DFT results

Sb₇Te (R-3m) by r2SCAN+rVV10 → bulk modulus B_0 38 GPa
Zr2Mn2Ge2C (I4/mmm) by r²SCAN → bulk modulus B_0 117 GPa
SrTb2Fe2O7 (P42/mnm) by r2SCAN+U → bulk modulus B_0 165 GPa
Cu3GeSe2S2 (C2) by r²SCAN → bulk modulus B_0 79 GPa
Al₂As₄GeMg (Pmn2₁) by r²SCAN → bulk modulus B_0 67 GPa
CdS₂Se₂Zn₃ (Pmm2) by Stillinger-Weber (force field) → bulk modulus B_0 70 GPa
EuIrGe₃ (europium iridium germanide) (I4mm) by r²SCAN → bulk modulus B_0 102 GPa [measured: bulk modulus = 101.4 GPa (powder, synchrotron XRD in neon)]
Co-Pd compound CoPd₂ (Immm) by r²SCAN → bulk modulus B_0 174 GPa
dimolybdenum nitride (I4₁/amd) by r²SCAN → bulk modulus B_0 320 GPa [measured: Mo2N (phase not stated): bulk modulus = 301 GPa]
Zr-Co-Al compound Zr₂Co₂Al (Immm) by r²SCAN → bulk modulus B_0 140 GPa
Ca₂AlRuO₆ (calcium aluminum ruthenium oxide) (C2/m) by r²SCAN → bulk modulus B_0 192 GPa
BeCu2Br3Cl (Cm) by GGA-PBEsol → bulk modulus B_0 30 GPa
Ca₂MgNSb (P4/mmm) by r²SCAN → bulk modulus B_0 68 GPa
SrCl₂·6H₂O (P321) by r2SCAN+rVV10 → bulk modulus B_0 25 GPa
Cr-Co-Ni compound Cr₆CoNi (P-6m2) by MEAM (force field) → bulk modulus B_0 188 GPa
SrIr₂Zn₂B (strontium iridium zinc boride) (P4/mmm) by r²SCAN → bulk modulus B_0 130 GPa
Ti-Ta-Os compound Ti₅TaOs₄ (R-3m) by r²SCAN → bulk modulus B_0 235 GPa
HfPd7Ge2 (I4/mmm) by r²SCAN → bulk modulus B_0 169 GPa
BaAg₂S₂ (barium silver sulfide) (P-3m1) by GGA-PBEsol → bulk modulus B_0 62 GPa
ZrNiSb (zirconium nickel antimonide) (P6₃mc) by GGA-PBEsol → bulk modulus B_0 125 GPa
B₄Ba₃F₂₂Si (P1) by r²SCAN → bulk modulus B_0 43 GPa
AsGa₄Sb₃ (I-42m) by r2SCAN+rVV10 → bulk modulus B_0 60 GPa
trigonal magnesium bismuthide by r2SCAN+rVV10, Reuss's bound at 300 K → bulk modulus B_0 39 GPa [measured: bulk modulus = 38.4 GPa (resonant ultrasound spectroscopy)]
Li₃AgCl₄ (lithium silver chloride) (Pmn2₁) by r²SCAN → bulk modulus B_0 27 GPa
CaMgO₆Te₂ (P2₁/c) by r²SCAN → bulk modulus B_0 80 GPa
alpha-diplatinum silicide by r²SCAN → bulk modulus B_0 228 GPa
chromium aluminum carbide MAX phase (P6₃/mmc) by r²SCAN → bulk modulus B_0 168 GPa [measured: bulk modulus = 166 GPa (anvil cell compression)]
AsGe₁₄In (F-43m) by r²SCAN → bulk modulus B_0 64 GPa
LiMoO₅P (P-1) by r2SCAN+U → bulk modulus B_0 91 GPa
Cu₂MnS₄Si (I-4) by r²SCAN → bulk modulus B_0 81 GPa
Pd₂TiTe₃ (palladium titanium telluride) (P2₁/m) by r2SCAN+rVV10 → bulk modulus B_0 35 GPa
YPd₅Te (yttrium palladium telluride) (P4/mmm) by MACE-MPA-0 (machine-learned potential) → bulk modulus B_0 115 GPa